Calculated properties

V2RhC (R3m) | DFT-r2SCAN | shear modulus 95.3 GPa | Young's modulus 254 GPa | Poisson ratio 0.33 | density 7.92 g/cm³ | hydrostatic bulk modulus 255 GPa | universal anisotropy index 0.42
tetragonal carbon dioxide (CO₂) (P4₂/mnm), external pressure of 1.5 GPa | rVV10 | volume 12.6 Å³ per atom [experiment: CO2 (Pa-3) at ambient pressure: volume = 14.82 Å³/atom (150 K, diffraction)]
InAs/In0.3125Al0.6875As0.375Sb0.625 on InP(001) | HSE06 + SOC | electron barrier from the first layer into the second 1.16 eV | hole barrier from the first layer into the second -0.306 eV | theoretical first layer's gap 0.319 eV | theoretical second layer's gap 1.17 eV
Y6Ni2Ag (Immm) | DFT-r2SCAN | volume 24.9 Å³ per atom
orthorhombic CsYZnTe₃ (Cmcm) | r²SCAN+rVV10 | net moment 0.00 μB per atom
rhombohedral Cu₃NbTe₃Se (R3m) | HSE06 + SOC | undoped carriers of each sign (900 K) 1.9e+16 per cm³
WB₂(0001)/MgTe(101̄0), lattice match 3 | r²SCAN+rVV10 (remark: this method failed a lab check: work of separation) | work of separation 1.64 J/m²
Ta6NbRu5 (Immm) | DFT-r2SCAN | states at Fermi level with spin-orbit coupling 0.69 per eV per atom | cohesive energy with spin-orbit coupling 7.21 eV/atom